crystal; symmetry; system; observed; functional; remark; result
Cu6NbVTe8; No. 111; -; -; r²SCAN+rVV10; -; electron band mass 2.00 mₑ
ferroelectric lithium metaniobate; No. 161; -; optical gap = 3.68 eV (direct, stoichiometric composition); HSE06; -; theoretical bandgap energy 5.13 eV
Ho2Ni2Cu (112); No. 71; NSP calculation; -; r2SCAN; -; surface energy σ 1.40 J/m^2
LuNbN2; No. 194; -; -; PBEsol+DMFT; -; "largest lasting magnetic moment of any d shell in the paramagnetic regime 0.000 μB; maximum equal-time d-shell moment 1.579 μB"
γ-calcium orthosilicate; No. 62; P_Si defect; -; r²SCAN with HSE06 band edges; -; "E(-/+) - E_VBM 5.03 eV; E_CBM - E(-/+) 0.90 eV"
zinc-blende ZnSe; F-43m; Li on Zn's site; ZnSe (F-43m): defect level above the valence band = 114 meV (for Li, acceptor, cation site), defect level above the valence band = 114 meV, or 0.114 eV (for Li, acceptor, ground state); HSE06; -; "E(-/0) - E_VBM 0.11 eV; E_CBM - E(-/0) 2.31 eV"
TiAuZn2; No. 123; -; -; r2SCAN; -; lowest optical phonon frequency at Γ (imaginary shown as negative) 95.32 1/cm
I-copper tungsten sulfide; -; W_S defect; -; r²SCAN+rVV10 with HSE06 band edges; further charges may be stable; "no. of unpaired e⁻ (charge +2) 2; no. of unpaired e⁻ (charge 0) 2; no. of unpaired e⁻ (charge -1) 1"
α-Al2O3; R-3c; N on O's site next to Y on Al's site; -; PBE0; -; metastable E(+/2+) - E_VBM 1.46 eV
Fr2LiTaTe4; No. 70; -; -; r²SCAN+rVV10; -; "closest Ta–Te contact distance 2.61 Å; closest Li–Te contact distance 2.75 Å; closest Fr–Te contact distance 3.92 Å"
Zn4P6N12Se; No. 217; -; -; r2SCAN; -; E(VB) − E(VB−1) 0.00 eV
yttrium iron garnet (Y3Fe5O12); No. 230; -; -; r²SCAN+U; -; electron band mass 1.20 mₑ
Sr8RuIrO12; No. 148; -; -; r2SCAN; -; largest single-site spin moment (m_max) 1.897 μB
Mn2AlB2 MAB phase; Cmmm; -2% uniaxial strain along [100]; -; PBEsol; -; net spin moment 0.16 μ_B/atom
Sc8GaS4; No. 87; -; -; r2SCAN; -; "electric field gradient (EFG) Vzz at gallium nuclei 1.44 ×10²¹ V/m²; EFG asymmetry parameter η at the Ga site 0.00; modulus of the gallium nuclear quadrupole coupling e²Qq/h 5.93 MHz; highest NQR transition frequency for Ga 2.97 MHz; electric field gradient (EFG) Vzz at sulfur nuclei 1.36 ×10²¹ V/m²; EFG asymmetry parameter η at the S site 0.54"
zinc-blende MgSe; F-43m; -; -; HSE06+D3; -; net spin moment 0.00 μ_B/atom
C10H8N2S; No. 2; -; -; r²SCAN+rVV10; -; "stiffness matrix element C11 19.7 GPa; stiffness matrix element C12 8.9 GPa; stiffness matrix element C13 6.1 GPa; stiffness matrix element C22 16.5 GPa; stiffness matrix element C23 8.9 GPa; stiffness matrix element C33 35.1 GPa"
lithium chromite (LiCrO2); No. 15; -; LiCrO2 (R-3m): volume = 8.76 Å³/atom (diffraction); r²SCAN+U; -; atomic volume 8.5 Å^3/atom
SrMg2O3; No. 71; -; -; r2SCAN; -; "maximum phonon frequency 679 1/cm; highest LO phonon frequency at Γ 679 1/cm; average phonon frequency 344 1/cm; Debye temperature from the mean lattice vibrational frequency 660 K; width of the largest phonon bandgap 0 1/cm; phonon zero-point energy EZP 64.0 meV/atom"
MgZnGe; No. 62; -; -; r2SCAN; -; mean E_vac for a set of vacancies 0.51 eV
CuNi9O10; No. 2; -; -; r²SCAN+U and HSE06; -; highest polar LO phonon frequency 604 1/cm
Rb3Mg2Cl7; I4/mmm; -; -; r²SCAN+rVV10; -; E(VB) − E(VB−1) 0.00 eV
Zr0.75Hf0.25Se3; No. 11; random-alloy phase; -; r²SCAN+rVV10; -; "mixing energy 0.0 meV/atom; enthalpic interaction parameter 0.000 eV per shared site; calculated density 6.06 g/cm^3; excess volume relative to Vegard's law 0.1 %"
strontium orthogermanate (Sr2GeO4); No. 62; -; -; r2SCAN; -; "electric field gradient (EFG) Vzz at germanium nuclei 3.71 ×10²¹ V/m²; EFG asymmetry parameter η at the Ge site 0.80; modulus of the germanium nuclear quadrupole coupling e²Qq/h 17.6 MHz; highest NQR transition frequency for Ge 2.77 MHz"